Computed values

With r2SCAN, we obtain for RbIn3Cr2O8(OH)6 [R-3m] an elastic shear modulus of 26.6 GPa, a modulus of elasticity of 64.7 GPa, a Poisson's coefficient ν of 0.22, a calculated density of 3.96 g cm⁻³, an inverse volume compressibility of 34.7 GPa and an elastic anisotropy (universal index) of 0.75.
With r2SCAN, we obtain for MnScSi2Zr [C2/m, No. 12] an elastic shear modulus of 89.0 GPa, a modulus of elasticity of 214 GPa, a Poisson's coefficient ν of 0.20, a calculated density of 4.87 g cm⁻³, an inverse volume compressibility of 119 GPa and an elastic anisotropy (universal index) of 0.10.
With r2SCAN+U, we obtain for AgFe4F14 [P-1] an elastic shear modulus of 25 GPa and a modulus of elasticity of 54 GPa.
Calculations on TiTa4Mo5 [P4/mmm] with r2SCAN yield an elastic shear modulus of 56.9 GPa, a modulus of elasticity of 158 GPa, a Poisson's coefficient ν of 0.38, a calculated density of 12.6 g cm⁻³, an inverse volume compressibility of 227 GPa and an elastic anisotropy (universal index) of 0.80.
With r2SCAN, we obtain for thortveitite-type As2Mg2O7 an elastic shear modulus of 56 GPa and a modulus of elasticity of 146 GPa.
With r2SCAN, we obtain for Y3ZnC [Pnma] an elastic shear modulus of 42.0 GPa, a modulus of elasticity of 106 GPa, a Poisson's coefficient ν of 0.27, a calculated density of 5.03 g cm⁻³, an inverse volume compressibility of 75.9 GPa and an elastic anisotropy (universal index) of 0.22.
Calculations on FeHf2In [P4/mmm, No. 123] with r2SCAN yield an elastic shear modulus of 48.1 GPa, a modulus of elasticity of 127 GPa, a Poisson's coefficient ν of 0.32, a calculated density of 11.6 g cm⁻³, an inverse volume compressibility of 120 GPa and an elastic anisotropy (universal index) of 0.56.
Calculations on CuRh2Sc3 [P4/mmm, No. 123] with r2SCAN yield an elastic shear modulus of 53.3 GPa, a modulus of elasticity of 140 GPa, a Poisson's coefficient ν of 0.32, a calculated density of 6.70 g cm⁻³, an inverse volume compressibility of 127 GPa and an elastic anisotropy (universal index) of 0.04.
Calculations on α-Cu3O8V2 [P-1, No. 2] with r2SCAN+U+rVV10 yield an elastic shear modulus of 35 GPa and a modulus of elasticity of 92 GPa.
Calculations on SiTaTm [P4/nmm, No. 129] with r2SCAN yield an elastic shear modulus of 62 GPa and a modulus of elasticity of 158 GPa.
With r2SCAN, we obtain for HfInRh4Zn2 [P4/mmm, No. 123] an elastic shear modulus of 80.8 GPa, a modulus of elasticity of 212 GPa, a Poisson's coefficient ν of 0.31, a calculated density of 11.6 g cm⁻³, an inverse volume compressibility of 191 GPa and an elastic anisotropy (universal index) of 0.23.
With r2SCAN, we obtain for Bi3LuO6 [R-3, No. 148] an elastic shear modulus of 34.7 GPa, a modulus of elasticity of 87.3 GPa, a Poisson's coefficient ν of 0.26, a calculated density of 8.83 g cm⁻³, an inverse volume compressibility of 60.1 GPa and an elastic anisotropy (universal index) of 0.15.
Calculations on IrLa5Se4 [I4/mmm, No. 139] with r2SCAN+rVV10 yield an elastic shear modulus of 36.0 GPa, a modulus of elasticity of 92.8 GPa, a Poisson's coefficient ν of 0.29, a calculated density of 7.15 g cm⁻³, an inverse volume compressibility of 72.8 GPa and an elastic anisotropy (universal index) of 1.5.
With r2SCAN, we obtain for Cu5FePt6 [Immm, No. 71] an elastic shear modulus of 72.7 GPa, a modulus of elasticity of 196 GPa, a Poisson's coefficient ν of 0.35, a calculated density of 15.8 g cm⁻³, an inverse volume compressibility of 214 GPa and an elastic anisotropy (universal index) of 1.0.
With r2SCAN+rVV10, we obtain for spinel CdIn2Se4 [Fd-3m] an elastic shear modulus of 18.7 GPa, a modulus of elasticity of 51.0 GPa, a Poisson's coefficient ν of 0.37, a calculated density of 5.92 g cm⁻³, an inverse volume compressibility of 63.4 GPa and an elastic anisotropy (universal index) of 2.6. As measured, CdIn2Se4 (tetragonal pseudocubic, P-42m) has a density of 5.54 g/cm³.
Calculations on Ti3RhPt2 [P4/mmm] with r2SCAN yield an elastic shear modulus of 81.3 GPa, a modulus of elasticity of 216 GPa, a Poisson's coefficient ν of 0.33, a calculated density of 11.6 g cm⁻³, an inverse volume compressibility of 207 GPa and an elastic anisotropy (universal index) of 0.60.
Calculations on Zn4B6O12Se [I-43m] with r2SCAN yield an elastic shear modulus of 89.2 GPa, a modulus of elasticity of 231 GPa, a Poisson's coefficient ν of 0.30, a calculated density of 4.39 g cm⁻³, an inverse volume compressibility of 191 GPa and an elastic anisotropy (universal index) of 0.07.
With r2SCAN, we obtain for FO4RhS [P-1, No. 2] an elastic shear modulus of 41.0 GPa, a modulus of elasticity of 102 GPa, a Poisson's coefficient ν of 0.25, a calculated density of 4.43 g cm⁻³, an inverse volume compressibility of 62.5 GPa and an elastic anisotropy (universal index) of 1.7.
Calculations on AuLiO6Sr3 [R-3c, No. 167] with r2SCAN yield an elastic shear modulus of 55.3 GPa, a modulus of elasticity of 141 GPa, a Poisson's coefficient ν of 0.27, a calculated density of 6.19 g cm⁻³, an inverse volume compressibility of 102 GPa and an elastic anisotropy (universal index) of 0.10.
Calculations on Ge4NbNi2Zr [P4mm, No. 99] with r2SCAN yield an elastic shear modulus of 92.6 GPa, a modulus of elasticity of 230 GPa, a Poisson's coefficient ν of 0.24, a calculated density of 7.93 g cm⁻³, an inverse volume compressibility of 147 GPa and an elastic anisotropy (universal index) of 0.37.
Calculations on HfOSe [P213, No. 198] with r2SCAN+rVV10 yield an elastic shear modulus of 62 GPa and a modulus of elasticity of 164 GPa.
With r2SCAN, we obtain for B2Er3Ni13 [P6/mmm, No. 191] an elastic shear modulus of 85.6 GPa, a modulus of elasticity of 221 GPa, a Poisson's coefficient ν of 0.29, a calculated density of 9.64 g cm⁻³, an inverse volume compressibility of 175 GPa and an elastic anisotropy (universal index) of 0.06.
Calculations on lead-tin yellow type I (O4Pb2Sn) [P42/mbc, No. 135] with r2SCAN yield an elastic shear modulus of 15.1 GPa, a modulus of elasticity of 41.6 GPa, a Poisson's coefficient ν of 0.38, a calculated density of 8.06 g cm⁻³, an inverse volume compressibility of 56.8 GPa and an elastic anisotropy (universal index) of 19. Experimentally, O4Pb2Sn (orthorhombic ambient phase, Pbam) has a bulk modulus of 36 GPa (high-pressure powder X-ray diffraction).
With r2SCAN, we obtain for La2NNiPt [P21/m, No. 11] an elastic shear modulus of 23.8 GPa, a modulus of elasticity of 66.2 GPa, a Poisson's coefficient ν of 0.39, a calculated density of 8.99 g cm⁻³, an inverse volume compressibility of 99.4 GPa and an elastic anisotropy (universal index) of 0.73.